{"formula": "tetragonal Si3B2C4S", "sg": "I-4m2", "xc": "HSE06", "computed band gap [eV]": 1.96}
{"formula": "tetragonal ScAlRh2", "sg": "P4/mmm", "xc": "LDA", "computed band gap [eV]": 0.00}
{"formula": "coloradoite (mercuric telluride)", "case": "+2.4% [001] uniaxial strain", "xc": "PBE0", "computed band gap [eV]": 0.00, "experiment": "unstrained HgTe (F-43m): band gap 0 eV (a semimetal, at an unstated temperature)"}
{"formula": "InAl6N5As2", "sg": "Imm2", "xc": "optB88-vdW", "computed band gap [eV]": 0.00}
{"formula": "hexagonal InCu2Sn", "sg": "P-6m2", "xc": "r2SCAN", "computed band gap [eV]": 0.00}
{"formula": "tetragonal Li2SiN2", "sg": "P4_2/nmc", "xc": "HSE06", "computed band gap [eV]": 3.60}
{"formula": "CuFe2O4", "sg": "R3m", "xc": "r²SCAN+U", "computed band gap [eV]": 0.00}
{"formula": "GaAl4As5", "sg": "P21", "xc": "HSE06", "computed band gap [eV]": 2.16}
{"formula": "BaPbZr2O6", "sg": "Pmm2", "case": "-1.6% uniaxial strain along [001]", "xc": "PBE", "computed band gap [eV]": 3.36}
{"formula": "tetragonal InGa2Al5N8", "sg": "P-42m", "xc": "r2SCAN", "computed band gap [eV]": 2.87}
{"formula": "hexagonal Pd3Cu3Sn2", "sg": "P-6m2", "case": "using the Ni3Cu3Sn2 cell parameters", "xc": "r2SCAN", "computed band gap [eV]": 0.00}
{"formula": "rhombohedral Ce3Y4O12", "sg": "R3", "xc": "r2SCAN", "computed band gap [eV]": 2.41}
{"formula": "4H-lead diiodide", "sg": "P6_3mc", "xc": "HSE06", "computed band gap [eV]": 2.92, "experiment": "PbI2 (P63mc): band gap 2.54 eV (nanostructure, 6 nm, 4 K, band-edge exciton photoluminescence peak wavelength)"}
{"formula": "orthorhombic Hf3Ni3Sb4", "sg": "Amm2", "xc": "r²SCAN+rVV10", "computed band gap [eV]": 0.00}
{"formula": "zinc-blende magnesium selenide", "sg": "F-43m", "xc": "HSE06@PBE", "computed band gap [eV]": 3.56, "experiment": "band gap 4.0 eV (zincblende)"}
{"formula": "beta-zirconium nitride iodide", "xc": "HSE06", "computed band gap [eV]": 1.48}
{"formula": "monoclinic TaW2SbS6", "sg": "C2/m", "case": "treated as non-magnetic", "xc": "optB86b-vdW", "computed band gap [eV]": 0.00}
{"formula": "orthorhombic Ca(SCN)2 (calcium thiocyanate)", "sg": "Immm", "xc": "r²SCAN+rVV10", "computed band gap [eV]": 2.68}
{"formula": "zinc-blende aluminium arsenide", "sg": "F-43m", "case": "-1.2% [110] uniaxial strain", "xc": "AM05", "computed band gap [eV]": 1.30, "experiment": "unstrained AlAs (F-43m): band gap 2.16 eV"}
{"formula": "hexagonal K3Bi (tripotassium bismuthide)", "sg": "P6_3/mmc", "xc": "PBE", "computed band gap [eV]": 0.21}
{"formula": "rock-salt thallous bromide", "sg": "Fm-3m", "xc": "PBE0", "computed band gap [eV]": 3.24, "experiment": "TlBr (Pm-3m): band gap 2.66 eV (indirect)"}
{"formula": "trigonal Pt2Al3", "sg": "P-3m1", "case": "+3% biaxial strain parallel to (0001), zero out-of-plane strain", "xc": "PBEsol", "computed band gap [eV]": 0.00}
{"formula": "monoclinic NaGe2N3", "sg": "Cm", "xc": "r2SCAN", "computed band gap [eV]": 2.27}
{"formula": "hexagonal Na3Sb", "sg": "P63/mmc", "xc": "HSE06@PBE", "computed band gap [eV]": 1.03, "experiment": "band gap 1.1 eV (hexagonal, Na3As type, n-type)"}